Calculated properties

Experimentally, RhAl (Pm-3m) has a formation enthalpy of -212.7 kJ/mol (powder, direct synthesis calorimetry). Calculations on B2 RhAl [Pm-3m, No. 221] with r2SCAN0 yield a heat of formation of -1.50 eV per atom.

Calculations on rhombohedral yttrium oxyfluoride (0001)/fergusonite gadolinium niobate (22-1) with r2SCAN+rVV10 with HSE06 band edges (remark: 4f levels left out) yield a valence band step from GdNbO$_{4}$ to YOF of 0.05 eV and a conduction band step from GdNbO$_{4}$ to YOF of 1.52 eV.

Calculations on Rb6US6 [R-3, #148] with r2SCAN+rVV10 yield a mean atoms-in-molecules (AIM) charge on Rb of 0.79 e, a mean atoms-in-molecules (AIM) charge on U of 2.24 e and a mean atoms-in-molecules (AIM) charge on S of -1.17 e.

Calculations on Rb$_{3}$TbSc$_{2}$Se$_{6}$ [C2/m, No. 12] with r2SCAN+rVV10 shifted to the HSE06 gap yield a refractive index n for 589 nm light polarised normal to (001) of 2.39, a refractive index for 589 nm light polarised parallel to the b-axis of 2.60 and a real part of the refractive index for E ∥ a at 589 nm of 2.60.